Calculated properties

Calculations on LaZn2 (P-62m, #189) with DFT (r2SCAN) yield a width of hyperbolic range of 0.00 eV and a mean interband ε2 from 800 to 2500 nm of 48.
With DFT (r2SCAN), we obtain for the point defect Ge_S^{0} (site 5 of 7) in Bi4GeS7 (Cm, #8) (36-atom supercell) a calculated gap between filled and empty levels of 0.000 eV.
With DFT (r2SCAN), we obtain for Ba2FO3Sc (I4mm, #107) a shear modulus of 46.1 GPa, a Young's modulus of 119 GPa, a Poisson ratio of 0.29, a density of 5.52 g/cm³, a hydrostatic bulk modulus of 94.3 GPa and a universal anisotropy index of 0.34.
Measurements on unstrained Si2Ti (Fddd) find a band gap of 0 eV (a metal, no gap). With DFT (PBEsol), we obtain for C54 Si2Ti (Fddd, #70) (uniaxial strain ∥ [100]: -2.4%) a calculated band gap of 0.00 eV.